Computed values

formula & space group & case & functional & remark & result & experiment \\
\hline
hexagonal V$_{2}$CGe & P6$_{3}$/mmc, no. 194 & - & PET-MAD-S 1.6 (machine-learned potential) & - & cell volume per atom 11.8 Å³ per atom & - \\
GaAlTe2 & Cmc21 & - & r2SCAN+rVV10 & - & cell volume per atom 31.1 Å³ per atom & - \\
monoclinic ScB$_{3}$O$_{6}$ & C2, no. 5 & electron carriers & HSE06 + spin-orbit coupling & - & thermoelectric power (TEP) at 300 K with doping of 1e+18 per cubic centimetre -648 μV K⁻¹; thermoelectric power (TEP) at 300 K with doping of 1e+19 per cubic centimetre -449 μV K⁻¹; thermoelectric power (TEP) at 300 K with doping of 1e+20 per cubic centimetre -254 μV K⁻¹; thermoelectric power (TEP) at 300 K with doping of 1e+21 per cubic centimetre -75 μV K⁻¹ & - \\
tetragonal GaPt$_{5}$Ti & P4/mmm, no. 123 & - & r2SCAN & - & ⟨V$_{Bader}$⟩(Ti) 8.7 Å^3; ⟨V$_{Bader}$⟩(Pt) 18.1 Å^3; ⟨V$_{Bader}$⟩(Ga) 10.4 Å^3 & - \\
rhombohedral Pu$_{3}$CuNa$_{4}$S$_{8}$ & R-3m, no. 166 & - & r2SCAN & - & calculated band gap E$_{g}$ 0.00 eV & - \\
orthorhombic BaSe & Cmcm, no. 63 & - & HSE06 & - & calculated band gap E$_{g}$ 2.23 eV & BaSe (NaCl structure, Fm-3m): band gap = 3.42 eV (2 K, indirect, X-Gamma) \\
tetragonal RhMoTiHf & P4mm, no. 99 & - & r2SCAN & - & density of electronic states at ε$_{F}$ 0.78 per eV per atom & - \\
CaLaAuIn & F-43m & - & r2SCAN & - & ⟨V$_{Bader}$⟩(Ca) 14.8 Å^3; ⟨V$_{Bader}$⟩(La) 24.4 Å^3; ⟨V$_{Bader}$⟩(Au) 35.2 Å^3; ⟨V$_{Bader}$⟩(In) 35.7 Å^3 & - \\
orthorhombic PtF$_{6}$ & Pnma, no. 62 & - & r2SCAN+rVV10 & - & ⟨V$_{Bader}$⟩(Pt) 10.3 Å^3; ⟨V$_{Bader}$⟩(F) 13.1 Å^3 & - \\
rhombohedral BeCo$_{2}$Ti(10-11) surface & R-3m, no. 166 & - & r2SCAN & - & surface energy per unit area 2.70 J/m² & - \\
orthorhombic Am$_{2}$OCl$_{8}$ & Immm, no. 71 & - & r2SCAN+rVV10 & - & formation energy from the elements -1.56 eV per atom & - \\
triclinic Ba$_{2}$CuAs$_{2}$O$_{8}$ & P-1, no. 2 & - & r2SCAN shifted to the HSE06 gap & - & n$_{∞}$ 1.75; electronic part of the relative permittivity (ε$_{el}$) 3.06; RI at 589 nm 1.77; double refraction at long wavelengths 0.068; optical anisotropy Δn (589 nm) 0.075; Abbe number 48 & - \\
Im-3m niobium(110) grown on I-42d copper indium diselenide (101) & - & - & r2SCAN+rVV10 & this method failed a lab check: work of separation & ideal work of separation 2.72 J/m² & - \\
tetragonal Pt$_{2}$Sc$_{2}$La & I4/mmm, no. 139 & - & r2SCAN & - & interband ε$_{2}$ at 0.5 eV 49; interband ε$_{2}$ at 0.75 eV 38; interband ε$_{2}$ at 1 eV 30; interband ε$_{2}$ at 1.25 eV 28; interband ε$_{2}$ at 1.5 eV 31; interband ε$_{2}$ at 2 eV 13 & - \\
tetragonal Rh$_{3}$Sc$_{2}$Ca & P4/mmm, no. 123 & - & r2SCAN & - & volumetric mass density 6.925 g/cm3; average distance from each atom to its closest neighbor 2.777 Å; unit cell dimension a 3.244 Å; unit cell dimension c 9.994 Å; avg. 1NN shell distance (Rh site) 2.984 Å & - \\
tetragonal Cu$_{2}$Mg$_{6}$Sr & P4/mmm, no. 123 & - & r2SCAN & - & real part of the dielectric constant at a wavelength of 633 nm -20; imaginary dielectric function ε$_{2}$(633 nm) 12 & - \\
monoclinic AlGaZn$_{2}$ & C2/m, no. 12 & - & r2SCAN+SOC & - & formation energy from the elements 0.07 eV per atom & - \\
orthorhombic AgHoBaSe$_{3}$ & Cmcm, no. 63 & - & HSE06 & 4f levels left out & calculated E$_{g}$ (direct) 2.34 eV & - \\
L12 Rh$_{3}$Zr & - & - & r2SCANh & - & T$_{Debye}$ 464 K & Debye temperature = 436 K (calorimetric) \\
orthorhombic RuV$_{3}$ & Cmcm, no. 63 & - & r2SCAN & - & shear modulus 96.4 GPa; E-modulus 255 GPa; Poisson's ratio 0.32; volumetric mass density 8.01 g/cm3; bulk modulus (K) 240 GPa; A$_{U}$ 0.54 & - \\
orthorhombic PtRuNiV & Pmmm, no. 47 & - & r2SCAN + spin-orbit coupling & - & V orbital moment for magnetization along the a axis -0.012 μ_B & - \\
Rh2O3(II)-type Al$_{2}$O$_{3}$ & - & - & r2SCAN & - & electron effective mass 0.39 mₑ & - \\
CsYHgSe3 & Cmcm & - & PBEsol & - & cell volume per atom 30.5 Å³ per atom & volume = 30.65 Å³/atom (153 K, diffraction) \\
tetragonal Zn$_{2}$CdMgO$_{4}$ & I-42m, no. 121 & 300 K & r2SCAN & - & median MFP of heat-carrying phonons 120 nm; median group velocity of heat-carrying phonons 2.7 km/s; median τ$_{ph}$ (heat carriers) 33 ps & - \\